Within PBEsol, CuS (R-3m) is found to have a net spin moment of 0.00 μB/atom.
CuAl3 (Cmmm) was studied in WC, where its atomic volume equals 14.7 Å^3/atom.
antiperovskite Ca3SnO (temperature: 300) was studied in self-consistent phonons (a learned potential corrected by r²SCAN, on DFT's structure as the potential relaxed it when warm), where its lowest static mode wavenumber in the superlattice at 300 K from SCPH using an r2SCAN-corrected machine-learned force field equals 59 cm⁻¹, its lowest cell-doubling ω_static (SCPH, 300 K, r2SCAN-corrected MLP) equals 74 cm⁻¹, its static frequency of the lowest Γ-point optical phonon at 300 K from SCPH with an r2SCAN-corrected potential equals 122 cm⁻¹, its static frequency of the lowest zone-center optical phonon, if polar, at 300 K (SCPH, r2SCAN-corrected potential) equals 122 cm⁻¹, its degree of anharmonicity at 300 K (SCPH, machine-learned potential corrected to r2SCAN) equals 0.19 and its mean atomic volume at 300 K by SCPH with an r²SCAN-corrected machine-learned force field equals 22.69 Å^3/atom. Experimentally, it has a volume of 22.59 Å³/atom (diffraction).
multilayer Ti2CO2 MXene was studied in r²SCAN+rVV10 (remark: without LO-TO splitting), where its top zone-centre optical mode equals 763 cm⁻¹.
Within PET-OMat-S (machine-learned potential), AuAg2Ga (P-6m2, no. 187) is found to have a ΔEf of -0.04 eV atom⁻¹.
Within r²SCAN+rVV10, Pd2Hg (Immm, no. 71) is found to have a crystal density of 14.04 g/cm³, a cohesive energy of 3.42 eV atom⁻¹ and a DOS at EF of 0.366 per eV per atom.
Within PW91, PdAgSn2 (P-3m1, no. 164) (on the lattice of PdNiSn2) is found to have a calculated Eg of 0.00 eV.
InSiI5 (C2/c, no. 15) was studied in r²SCAN+rVV10, where its atomic volume equals 41.9 Å^3/atom.
Within PBEsol, BaSnTe2 (R-3m, no. 166) (temperature: 600, carriers: holes, doping: 19) is found to have a deformation potential constant for holes of 1.5 eV, an ε∞ used in AMSET of 11.7, a DC dielectric constant specified in the AMSET settings of 32.3 and an effective polar phonon energy of 15 meV.
BaPd4Sb12 (Im-3) was studied in a learned potential, Reuss's bound at 300 K, on a structure that the potential relaxed and DFT didn't, where its Reuss-averaged bulk modulus BR at 300 K (ML potential) equals 78.3 GPa.
spinel manganese ferrite (start: r²SCAN) was studied in spin-polarised G0W0@r²SCAN, where its G0W0 quasiparticle energy of the lowest unoccupied d level measured from EC (r2SCAN start) equals 0.00 eV.
Within PET-OMAD-S (machine-learned potential), hcp Li (P63/mmc) (remark: without LO-TO splitting) is found to have a top zone-centre optical mode of 326 cm⁻¹.
Within PBE, Ba2La3Ti3O12 (P4/mmm, no. 123) is found to have a crystal density of 5.88 g/cm³, an E_hull (compound itself excluded from the hull) of 98 meV per atom, a cohesive energy of 6.62 eV atom⁻¹ and a DOS at EF of 0.14 per eV per atom.
LuIr2B (P6222, no. 180) was studied in PBE, where its rigidity modulus equals 27 GPa and its E equals 78 GPa.
indium phosphide (-1.2% uniaxial strain along [110]) was studied in PBE, where its conduction-band effective mass equals 0.04 m₀. When unstrained InP (F-43m) is measured, the electron mass is 0.08 m_e (300 K).
Within Boltzmann equation in PET-MAD, on a structure that the potential relaxed and DFT didn't, Zr2NS2Cl (P-3m1, no. 164) (temperature: 300) is found to have an off-diagonal fraction κOD/κL at 300 K (phonon Boltzmann transport, MLFF) of 1 %, a relative contribution of four-phonon processes to the scattering of heat-carrying modes at 300 K, from the Boltzmann transport equation with a machine-learned potential of 5 % and a MFP below which phonons contribute 50% of κ_lat at 300 K (ML potential, BTE) of 42.1 nm.
Rb2PdBr4 (P4/mmm) was studied in r²SCAN+rVV10, where its net spin moment equals 0.00 μB/atom.
Rb2MgGeCl6 (R-3) was studied in r²SCAN+rVV10 (remark: without LO-TO splitting), where its top zone-centre optical mode equals 287 cm⁻¹.
PdRuF6 (R-3, no. 148) was studied in r²SCAN+rVV10, where its energy change from FM to the most stable non-FM ordering equals -42 meV per magnetic atom.
CeTiO4 (I41/amd) was studied in PBE, where its calculated Eg equals 1.63 eV.
the nickel monosilicide(100) surface (Pmmn, no. 59) (8.9 Å film) was studied in vdW-DF-C09 (remark: doubtful: it includes the strain energy of another functional's geometry), where its γ_surf equals 2.11 J m⁻².
MgSiS3 (R-3, no. 148) was studied in PBEsol, where its atomic volume equals 17.6 Å^3/atom.
Within PET-OMat, quasi-harmonic to first order, on a structure that the potential relaxed and DFT didn't, LaRhSi2B (I4mm, no. 107) is found to have an αL (directional avg., 300 K, ML potential) of 14.3 ppm/K, a Grüneisen parameter γ at 300 K (MLIP) of 2.19, a thermal pressure coefficient αK_T at 300 K (MLIP) of 5.07 MPa/K, a MLIP-predicted coefficient of thermal expansion αa at 300 K of 20.8 ppm/K, a MLIP-predicted axial thermal expansion coefficient αb at 300 K of 20.8 ppm/K and a thermal expansion coefficient along the c axis at 300 K from a machine-learned potential of 1.2 ppm/K.
AlBNP (P3m1, no. 156) (at 8 GPa) was studied in HSE06, where its calculated minimum vertical band gap equals 2.462 eV.